Calculated properties

We ran PBEsol on monoclinic ordered ZnS$_{0.25}$Se$_{0.5}$Te$_{0.25}$ in No. 8 and found that its volume per atom is 22.8 A^3/atom. We ran r²SCAN on Sc2B in Pnma and found that its volume per atom is 18.9 A^3/atom. We ran HSE06 on Li4BeN2 in R-3m and found that its volume per atom is 9.2 A^3/atom. When tetragonal Zn$_{2}$Pd$_{3}$TiH in No. 123 is calculated with r²SCAN, the volume per atom is 12.6 A^3/atom. When rock-salt lithium chloride (biaxially strained by +3.6% in the (001) plane) is calculated with PBEsol, the volume per atom is 17.0 A^3/atom. As measured, unstrained LiCl (Fm-3m) has a volume of 17.00 Å³/atom (diffraction). We ran r²SCAN on monoclinic Ba$_{2}$YbB$_{2}$O$_{6}$ in No. 12 and found that its volume per atom is 14.0 A^3/atom. We ran rSCAN on trigonal ZnBeS$_{2}$ in No. 156 (+2% strain applied along the [0001] axis) and found that its volume per atom is 17.1 A^3/atom. We ran HSE06+D3 on monoclinic HgHCO$_{3}$ in No. 12 and found that its volume per atom is 14.0 A^3/atom. We ran PBEsol on cubic potassium tantalate in No. 221 (biaxially strained by -1% in the (001) plane) and found that its volume per atom is 12.5 A^3/atom. As measured, unstrained KTaO3 (Pm-3m) has a volume of 12.69 Å³/atom (298 K, diffraction). We ran PET-MAD-S 1.6 (machine-learned potential) on GaScN2 in P3m1 and found that its volume per atom is 12.9 A^3/atom. We ran HSEsol on rhombohedral LaCsBr$_{4}$ in No. 166 and found that its volume per atom is 38.0 A^3/atom. We ran r²SCAN on orthorhombic AgCsCl$_{2}$ in No. 63 and found that its volume per atom is 30.1 A^3/atom. In experiments on it, the volume is 29.84 Å³/atom (diffraction). We ran r2SCAN+D3 on tetradymite (Bi$_{2}$Te$_{2}$S) and found that its volume per atom is 31.9 A^3/atom. Measurements on it find a volume of 32.29 Å³/atom (diffraction). We ran r2SCAN+U on monoclinic VCrO$_{3}$ in No. 13 and found that its volume per atom is 9.9 A^3/atom. When monoclinic tin selenohypodiphosphate in No. 14 is calculated with r2SCAN+rVV10, the volume per atom is 25.8 A^3/atom. Measurements on it find a volume of 25.23 Å³/atom (diffraction). We ran PBE on monoclinic Mn$_{2}$MgF$_{6}$ in No. 12 and found that its volume per atom is 12.8 A^3/atom. When Ca3GeO in Pnma is calculated with HSE06, the volume per atom is 21.0 A^3/atom. Measurements on it find a volume of 21.12 Å³/atom (diffraction). We ran optB86b-vdW on monoclinic Tl$_{5}$SbO$_{4}$ in No. 10 and found that its volume per atom is 20.6 A^3/atom. We ran SevenNet-l3i5 (machine-learned potential) on bct tin in No. 139 (remark: doubtful: it relaxed to a cell whose proportions differ from the given one's by over 8%) and found that its volume per atom is 28.0 A^3/atom. Experimentally, it has a volume of 29.51 Å³/atom (diffraction). When tetragonal lutetium niobate in No. 141 is calculated with HSE06, the volume per atom is 14.1 A^3/atom. We ran PBE on L12 Pd$_{3}$Y and found that its volume per atom is 17.6 A^3/atom. Experiment gives it a volume of 16.74 Å³/atom (diffraction). When monoclinic VCrFeO$_{7}$ in No. 6 is calculated with PBE, the volume per atom is 30.0 A^3/atom. When MnFeO(AsO4) in C2/c is calculated with r2SCAN+U, the volume per atom is 12.3 A^3/atom. We ran PBE+D3(BJ) on Na2LiF3 in Immm and found that its volume per atom is 11.0 A^3/atom.